Simulation summary

Task: estimate the PET-OMat-S+D3(BJ) (machine-learned potential) result for Hg4SSeTe2 [P1].
Answer: average volume per atom 31 Å^3/atom

Q: What does rev-vdW-DF2 give for PdSrSb [P6̄m2]?
A: The average volume per atom is 27 Å^3/atom.

Task: estimate the r2SCANh result for Ti₁₅GeO₃₂ [P4̄m2].
Answer: average volume per atom 11 Å^3/atom

Task: estimate the r2SCAN result for Zr7N8 [P-1].
Answer: average volume per atom 13 Å^3/atom

Task: estimate the r2SCAN result for Rh₂NpGe₂ [I4/mmm].
Answer: average volume per atom 18 Å^3/atom

Task: estimate the HSE06 result for OsYNaH₆ [F4̄3m] (at a pressure of 8 GPa).
Answer: average volume per atom 9 Å^3/atom

Task: estimate the PBEsol+D3 result for SnCl₃ [C2/m] (at a pressure of 2 GPa) (remark: doubtful: the cells may differ in a second way, such as a distortion that only some of them made, so their differences needn't come from the stated change).
Answer: average volume per atom 25 Å^3/atom

Q: What does PBE give for CuBa₂TeO₆ [C2/m] (remark: it relaxed far from the starting structure)?
A: The average volume per atom is 15 Å^3/atom.
Experimentally, CuBa2TeO6 (I4/m) has a volume of 13.50 Å³/atom (diffraction).

Q: What does rVV10 give for C8H9NO [P-1]?
A: The average volume per atom is 9 Å^3/atom.
In the lab, it shows a volume of 9.31 Å³/atom (153 K, diffraction).

Q: What does r2SCAN give for Mo₂W₂Si₇Ge [I4mm]?
A: The average volume per atom is 14 Å^3/atom.

Task: estimate the PBEsol result for Ti6SnPb [Pm-3] (1 + 1 superlattice).
Answer: average volume per atom 18 Å^3/atom

Task: estimate the LDA result for Ga₂Ru₃Ta [P4/mmm].
Answer: average volume per atom 14 Å^3/atom

Task: estimate the PET-OMat-S (machine-learned potential) result for RhCaGeN [P4/nmm].
Answer: average volume per atom 17 Å^3/atom

Q: What does r2SCAN+rVV10 give for Tc₂O₃Cl₄ [C2/m]?
A: The average volume per atom is 20 Å^3/atom.

Q: What does r2SCAN give for Mg₂BaO₃ [C2/m]?
A: The average volume per atom is 16 Å^3/atom.

Q: What does r2SCAN+rVV10 give for Pb₅CaTe₆ [C2/m]?
A: The average volume per atom is 34 Å^3/atom.